{"formula": "C18H24O2", "sg": "P-1, No. 2", "xc": "r2SCAN+rVV10", "slope of E_g versus pressure [meV/GPa]": -86.8, "calculated band-gap deformation potential dE_g/d ln V [eV]": 1.02, "calculated rate of change of the minimum vertical gap with the natural logarithm of volume [eV]": 0.85, "bulk modulus −V(∂P/∂V) [GPa]": 11.7}
{"formula": "BeZnSe2", "sg": "P3m1, No. 156", "xc": "r²SCAN", "B_0 [GPa]": 70}
{"formula": "NiAgF6", "sg": "R-3, No. 148", "xc": "HSE", "largest unsigned sphere-projected magnetic moment among nickel sites [μB]": 1.42, "largest unsigned sphere-projected magnetic moment among silver sites [μB]": 0.87, "largest unsigned sphere-projected magnetic moment among fluorine sites [μB]": 0.20}
{"formula": "MgBaNa2I6", "sg": "R3, No. 146", "xc": "the RPA on formation and cohesion (on r2SCAN's orbitals)", "RPA-calculated E_form [eV/atom]": -1.57, "E_coh (RPA) [eV/atom]": 2.79}
{"formula": "dolerophanite (Cu2O5S)", "xc": "optB88-vdW", "local spin moment on Cu [μB]": 0.50, "measured": "ordered moment 0.86 μB (monoclinic dolerophanite, for Cu, 1.5 K, neutron powder diffraction)"}
{"formula": "HfTaMoO6", "sg": "P-31c", "xc": "r2SCAN+U", "remark": "without LO-TO splitting", "highest phonon wavenumber at q = 0 (without LO–TO splitting) [1/cm]": 748}
{"formula": "FeNi14Ru", "sg": "Amm2", "xc": "r²SCAN", "mean Bader basin volume V_Bader of Fe [Å3]": 9.8, "mean Bader basin volume V_Bader of Ni [Å3]": 10.7, "mean Bader basin volume V_Bader of Ru [Å3]": 14.1}
{"formula": "Cs2Sb2B2O7", "sg": "P-3m1, No. 164", "xc": "r²SCAN", "r2SCAN gap without SOC [eV]": 3.45}
{"formula": "CuBaIO6", "sg": "P312, No. 149", "xc": "r²SCAN", "atomic volume [Å³ per atom]": 14.8}
{"formula": "Ba2CN2O", "sg": "R-3m, No. 166", "xc": "MS1", "E_form [eV/atom]": -1.43}
{"formula": "SnIn2MgN4(010) surface", "sg": "Pc, No. 7", "xc": "the study of adsorption in HSE06 (starting from r2SCAN+rVV10's structures)", "S adsorption energy (HSE06) [eV]": -0.27}
{"formula": "Ga4CdP4S", "sg": "R3m, No. 160", "case": "V_Cd, at the chemical potential limit most favorable to the defect", "xc": "r2SCAN with HSE06 band edges", "remark": "further charges may be stable", "midgap formation energy [eV]": 0.69}